Computed values

Within r2SCAN meta-GGA, cubic CaIn2 intermetallic in No. 227 is found to have a volume per atom of 26.9 A^3/atom. cubic magnesium silver gold antimonide Mg4AgAu3Sb4 in No. 215 was studied in PET-OMAD-S (machine-learned potential), where its volume per atom equals 22.5 A^3/atom. orthorhombic Cs2Se3S2 in No. 19 was studied in r2SCAN+rVV10, where its volume per atom equals 33.5 A^3/atom. trigonal Gd3Pt2AuBi3 intermetallic in No. 156 was studied in r2SCAN meta-GGA, where its volume per atom equals 26.3 A^3/atom. orthorhombic cesium magnesium scandium fluoride CsMgScF6 in No. 74 was studied in r2SCAN meta-GGA, where its volume per atom equals 16.4 A^3/atom. Within r2SCAN+rVV10, orthorhombic AgHg2Te2I in No. 44 is found to have a volume per atom of 34.8 A^3/atom. Within r2SCAN+rVV10, tetragonal Bi3O4Br in No. 123 is found to have a volume per atom of 17.9 A^3/atom. As measured, Bi3O4Br (Pnna) has a volume of 19.23 Å³/atom (diffraction). tetragonal ordered Cd0.75Hg0.25S in No. 115 was studied in PET-OMAD-S (machine-learned potential), where its volume per atom equals 24.9 A^3/atom. Mg3AlBN4 in P2/m was studied in r2SCAN meta-GGA, where its volume per atom equals 11.7 A^3/atom. Within r2SCAN+D4, orthorhombic lutetium oxybromide in No. 59 is found to have a volume per atom of 22.8 A^3/atom. Measurements on LuOBr (P4/nmm) find a volume of 19.73 Å³/atom (293 K, diffraction). B2 HfRu was studied in DFT (PBEsol), where its volume per atom equals 16.5 A^3/atom. In experiments on HfRu (Pm-3m), the volume is 16.90 Å³/atom (diffraction). wurtzite-derived zinc antimony nitride was studied in r2SCAN+rVV10, where its volume per atom equals 12.8 A^3/atom. SiO2 in Pm was studied in DFT (PBE), where its volume per atom equals 13.0 A^3/atom. As measured, SiO2 (P3121) has a volume of 12.58 Å³/atom (diffraction). Nb9O21(PO4) in C2 was studied in r2SCAN meta-GGA, where its volume per atom equals 13.4 A^3/atom. As measured, Nb9O21(PO4) (I-4) has a volume of 13.31 Å³/atom (diffraction). hafnium nickel tin half-Heusler was studied in DFT-LDA, where its volume per atom equals 17.9 A^3/atom. As measured, it has a volume of 18.77 Å³/atom (diffraction). Within r2SCAN+rVV10, AgPbCl3 in R3c is found to have a volume per atom of 27.1 A^3/atom.